Task: estimate the r2SCAN+rVV10 result for Cl<sub>3</sub>IPu<sub>2</sub> (space group C2/m).
Answer: energy above hull 99 meV/atom, cohesive energy 4.14 eV/atom, states at Fermi level 0.21 per eV per atom, unenhanced Sommerfeld coefficient 3.06 mJ/(mol K²), density 5.94 g/cm³ and formation energy with spin-orbit coupling -1.906 eV/atom

Task: estimate the r²SCAN result for Nb<sub>4</sub>PtS<sub>8</sub> (space group P6<sub>3</sub>/mmc).
Answer: energy above hull 33 meV/atom, cohesive energy 5.38 eV/atom, states at Fermi level 0.44 per eV per atom, unenhanced Sommerfeld coefficient 13.4 mJ/(mol K²), density 5.77 g/cm³ and formation energy with spin-orbit coupling -1.141 eV/atom

Task: estimate the r²SCAN result for Fe<sub>6</sub>NPd<sub>12</sub> (space group R-3m).
Answer: energy above hull 47 meV/atom, cohesive energy 4.43 eV/atom, states at Fermi level 0.55 per eV per atom, unenhanced Sommerfeld coefficient 24.5 mJ/(mol K²) and density 10.33 g/cm³

Q: What does PBEsol+DMFT give for Cu<sub>2</sub>Ti<sub>3</sub>Zn (space group P4/mmm)?
A: The electronic heat capacity coefficient γ is 43.458 mJ/(mol K²).

Task: estimate the r²SCAN result for G-phase Mg<sub>6</sub>Ni<sub>16</sub>Si<sub>7</sub>.
Answer: energy above hull 0.0 meV/atom, cohesive energy 4.58 eV/atom, states at Fermi level 0.58 per eV per atom, unenhanced Sommerfeld coefficient 39.7 mJ/(mol K²) and density 6.05 g/cm³

Q: What does r²SCAN give for IrNb<sub>2</sub>Ni<sub>2</sub> (space group P4/mbm)?
A: The energy above hull is 32 meV/atom, the cohesive energy is 6.25 eV/atom, the states at Fermi level is 0.38 per eV per atom, the unenhanced Sommerfeld coefficient is 4.45 mJ/(mol K²), the density is 11.7 g/cm³ and the formation energy with spin-orbit coupling is -0.391 eV/atom.

Task: estimate the r²SCAN result for AlAu<sub>4</sub>In<sub>2</sub>Sn<sub>3</sub> (space group P3m1).
Answer: energy above hull 39 meV/atom, cohesive energy 3.38 eV/atom, states at Fermi level 0.32 per eV per atom, unenhanced Sommerfeld coefficient 7.5 mJ/(mol K²), density 10.19 g/cm³ and formation energy with spin-orbit coupling -0.213 eV/atom

Task: estimate the PBEsol+DMFT result for CaCo<sub>2</sub>Si<sub>2</sub> (space group I4/mmm) (-2.4% biaxial strain in the (001) plane).
Answer: electronic heat capacity coefficient γ 5.000 mJ/(mol K²)

Q: What does r²SCAN give for Ca<sub>3</sub>NiP<sub>4</sub> (space group Immm)?
A: The energy above hull is 79 meV/atom, the cohesive energy is 4.09 eV/atom, the states at Fermi level is 0.23 per eV per atom, the unenhanced Sommerfeld coefficient is 4.40 mJ/(mol K²) and the density is 3.02 g/cm³.

As measured, HfMn2 (P63/mmc) has a formation enthalpy of -61 kJ/mol (by direct synthesis calorimetry).
Task: estimate the r²SCAN result for HfMn<sub>2</sub> (space group P6<sub>3</sub>/mmc).
Answer: energy above hull 0.0 meV/atom, cohesive energy 4.46 eV/atom, states at Fermi level 0.49 per eV per atom, unenhanced Sommerfeld coefficient 3.48 mJ/(mol K²), density 10.08 g/cm³ and formation energy with spin-orbit coupling -0.195 eV/atom

Task: estimate the r²SCAN result for Ga3Al (space group I4/mmm).
Answer: energy above hull 128 meV/atom, cohesive energy 2.90 eV/atom, states at Fermi level 0.36 per eV per atom, unenhanced Sommerfeld coefficient 3.36 mJ/(mol K²) and density 5.71 g/cm³

Task: estimate the PBEsol+DMFT result for Ti6VRh5 (space group Cmmm).
Answer: electronic heat capacity coefficient γ 26.46 mJ/(mol K²)

Task: estimate the r2SCAN+rVV10 result for amorphous In-doped ZnO (22 cation % In) (remark: a learned potential made the glass).
Answer: vibrational entropy at 300 K 2.86 k_B per atom and zero-point energy 57.2 meV/atom

Task: estimate the r²SCAN result for AgAu<sub>3</sub>Ga<sub>2</sub> (space group C2/c).
Answer: energy above hull 74 meV/atom, cohesive energy 3.23 eV/atom, states at Fermi level 0.28 per eV per atom, unenhanced Sommerfeld coefficient 3.90 mJ/(mol K²), density 12.97 g/cm³ and formation energy with spin-orbit coupling -0.104 eV/atom

Task: estimate the r²SCAN result for CuLa<sub>2</sub>Ni<sub>4</sub>Si<sub>3</sub> (space group P-4m2).
Answer: energy above hull 30 meV/atom, cohesive energy 5.07 eV/atom, states at Fermi level 0.66 per eV per atom, unenhanced Sommerfeld coefficient 15.5 mJ/(mol K²) and density 6.82 g/cm³

Task: estimate the r²SCAN result for GeMg<sub>2</sub>Pd<sub>5</sub>Si<sub>2</sub> (space group P4/mbm).
Answer: energy above hull 98 meV/atom, cohesive energy 4.26 eV/atom, states at Fermi level 0.36 per eV per atom, unenhanced Sommerfeld coefficient 8.4 mJ/(mol K²) and density 7.51 g/cm³